Simulation summary

With GGA-PBEsol, we obtain for In3O6Y (R3, rhombohedral) (in the BiIn3O6 lattice) a theoretical lowest direct band-gap energy E_dir of 1.890 eV. With Boltzmann equation in PET-MAD, on a structure that the potential relaxed and DFT didn't, we obtain for GePdS (P2_13, cubic) (temperature: 300) a wave-like tunneling fraction of κ_L at room temperature from the Boltzmann transport equation with a machine learning potential of 1 %, a τ_4ph⁻¹/τ_tot⁻¹ for heat-carrying phonons at room temperature (machine-learned potential, Boltzmann equation) of 3 % and a phonon MFP at 50% of cumulative κ_L at room temperature from the Boltzmann transport equation with an MLIP of 94.2 nm. With GGA-PBE, we obtain for MgO4SnZn (Pmc2_1, orthorhombic) a conduction-band effective mass of 0.22 m₀. With an optimally tuned hybrid (PBE-based), we obtain for ordered LiMg0.5Cd0.5Sb (P-4m2, tetragonal) a tuned SR EXX fraction of 31.6 % and a ⟨r²⟩ − ⟨r⟩² of the Wannier function used for tuning of 3.95 Å². With PBEsol, we obtain for Si: silicon with 2 B and 1 Pt added, and 1 Si removed, in charge state −2, structure f22f92 an energy change from the start of 0.50 eV. With r²SCAN+rVV10, we obtain for Br4Cs2Pd (I4/mmm, tetragonal) a density of 4.03 g/cm³, an E_hull (compound itself excluded from the hull) of 25 meV per atom and an E_coh of 3.07 eV atom⁻¹. Calculations on a freestanding sheet of 4H-NbSe2 (P-6m2, hexagonal) (4 monolayers) with r²SCAN+D3(BJ) (remark: doubtful: the k-mesh, or the interpolation on it, may be too coarse) yield an energy of cleavage of 0.5 J m⁻². Calculations on Ge2O6Sn (C2/c, monoclinic) with HSE06@PBE yield a theoretical bandgap of 4.2 eV. With GGA-PBEsol, we obtain for SrGaSiH (P3m1) (remark: doubtful) a mean NN distance of 2.098 angstrom. Calculations on ordered In0.5Ga0.5P0.5Sb0.5 (P4mm, tetragonal) (in the InGaAsSb lattice) with r²SCAN yield a mean NN distance of 2.624 angstrom and an avg. NN distance at the P site (5 neighbors) of 2.718 angstrom. Experiment gives BN (hexagonal (layered), P63/mmc) a smallest direct gap of 6.42 eV (film, 300 K, photocurrent excitation spectroscopy). With mBJ, we obtain for BN (F-43m) (+3% biaxial strain in the (110) plane, other dimensions held) a theoretical lowest direct band-gap energy E_dir of 9.538 eV. Calculations on ordered CsBa0.5Sr0.5Sb (P4/nmm, tetragonal) with r²SCAN+rVV10 yield a density of 4.13 g/cm³, an E_hull (compound itself excluded from the hull) of 28 meV per atom and an E_coh of 2.87 eV atom⁻¹.